Laboratory data

## Er3Si3O10F (P21/c, 68 atoms per cell, diffraction)
Measured results
cell volume: 827.6 Å³

## Si2Mo4P6O25 (P-3, 111 atoms per cell, diffraction)
Measured results
cell volume: 1386 Å³

## CH8BN (Pnma, Z = 4, single crystal, 150 K, single-crystal X-ray diffraction)
Measured results
cell volume: 359.2 Å³

## C3H7O2N (P212121, 52 atoms per cell, 293 K, diffraction)
Measured results
cell volume: 430.6 Å³

## CeRh3 (Cu3Au type, Pm-3m, Z = 1)
Measured results
cell volume: 64.96 Å³

## GdMnB4 (Pbam, Z = 4, diffraction)
Measured results
cell volume: 237 Å³

## PuFe2 (Cu2Mg type, Fd-3m, Z = 8)
Measured results
cell volume: 369.8 Å³

## VC (B1 (NaCl), Fm-3m, 8 atoms per cell, MC_x)
Measured results
cell volume: 71.94 Å³